NaK$_2$BF$_6$ (Fm$\bar{3}$m) by DFT-r2SCAN => calculated bandgap 8.1 eV
Li5Sc2TaO8 (C2) by GW (G0W0@r²SCAN) => calculated bandgap 6.1 eV
RbGeBr$_3$ (R3c) by r²SCAN+rVV10 => calculated bandgap 1.3 eV [measured: RbGeBr3 (perovskite): band gap = 2.74 eV]
PdTe (P6$_3$/mmc), lattice parameters set to ScTe values by RPBE => calculated bandgap 0.0 eV [measured: unstrained PdTe (P63/mmc): band gap = 0 eV (a metal, no gap)]
HgPtSe3 (R-3) by DFT-HSE06 => calculated bandgap 1.1 eV
Al2AsP (P-4m2), 1 + 1 superlattice by HSE06@PBE => calculated bandgap 1.9 eV
Zr$_2$BBr$_2$ (R$\bar{3}$m) by r²SCAN+rVV10 => calculated bandgap 0.0 eV
zinc blende ZnSe (F$\bar{4}$3m), -2% (111) biaxial strain by GW (G0W0@PBE) => calculated bandgap 2.4 eV [measured: unstrained ZnSe (zincblende, F-43m): band gap = 2.67 eV]
ReWS$_4$ (P$\bar{6}$m2) by PBE+D3(BJ) => calculated bandgap 0.0 eV
PdLiH (P2$_1$3) by DFT-r2SCAN => calculated bandgap 0.3 eV
HgEu$_2$SrSe$_4$ (Cmmm) by r²SCAN+rVV10 => calculated bandgap 0.0 eV
VCa$_4$O$_5$ (R$\bar{3}$m) by r²SCAN+U => calculated bandgap 1.8 eV
Li3SbS4 (Pmn21) by DD-r²SCANH with spin-orbit coupling => calculated bandgap 4.3 eV
2H-SiC (P6$_3$mc) by DFT-r2SCAN => calculated bandgap 2.7 eV [measured: band gap = 3.2 eV (2H)]
ZnIn2S4 (I-42d) by DFT-HSE06 => calculated bandgap 2.5 eV [measured: ZnIn2S4 (phase not stated): band gap = 2.2 eV]
CuMn$_3$BaP$_3$ (Cmmm) by DFT-r2SCAN => calculated bandgap 0.4 eV
BaEr2Si3O10 (P21/m) by DFT-HSE06 (remark: 4f levels left out) => calculated bandgap 6.6 eV
calcite-type MgCO$_3$, -0.8% (10$\bar{1}$0) biaxial strain by DFT (LDA) => calculated bandgap 5.1 eV
Bi$_2$SnTe$_4$, 2D sheet by r²SCAN+SOC => calculated bandgap 0.2 eV
AlGa$_2$Sb$_3$ (I$\bar{4}$m2) by GLLB-SC => calculated bandgap 0.8 eV
PdCuNa$_4$F$_8$ (P$\bar{1}$), -0.8% (100) biaxial strain by DFT-PBEsol => calculated bandgap 0.4 eV
hcp Tl, P = 0.5 GPa by DFT-PBEsol => calculated bandgap 0.0 eV [measured: Tl (P63/mmc) at ambient pressure: band gap = 0 eV (a metal, no gap)]
AuLuO$_2$ (P6$_3$/mmc) by DD-r²SCANH with spin-orbit coupling => calculated bandgap 3.8 eV
UCa$_3$O$_6$ (P2$_1$/c) by DFT-HSE06 => calculated bandgap 4.1 eV